compound; symmetry; system; measured; method; remark; volume [Å³ per atom]
palladium; I4/mmm; -; Pd (Fm-3m): volume 14.75 Å³/atom (diffraction); r2SCAN; -; 15.0
SrBi; P4/mmm; -; -; r2SCAN+rVV10; -; 34.1
Zr2CN; Pnnm; -; -; WC; -; 12.4
Sr3Al2As4; C2/c; -; -; r2SCAN+rVV10; -; 26.6
GeN; C2/m; -; -; r2SCAN; -; 13.7
Hf3Mn3Ru4Ir2; P4/mmm; -; -; PBEsol; -; 15.0
PNO2F6; C2/m; -; -; HSE06+D3; doubtful: two programs disagree under rVV10; 12.2
Na2NpCl5; Cmcm; -; -; r2SCAN+rVV10; -; 30.5
Cd5Se3Te2; Imm2; (010) plane strained biaxially by +1.6%; -; bond-order (force field); -; 30.5
strontium dioxide; Cmcm; uniaxial strain ∥ [100]: -3%; unstrained SrO2 (I4/mmm): volume 13.76 Å³/atom (diffraction); LDA; -; 16.3
C6H2Br2Cl3NO; P21/c; -; volume 17.71 Å³/atom (150 K, diffraction); r2SCAN+rVV10; -; 16.9
Mg2MnWN4; P-1; -; -; r2SCAN; -; 9.5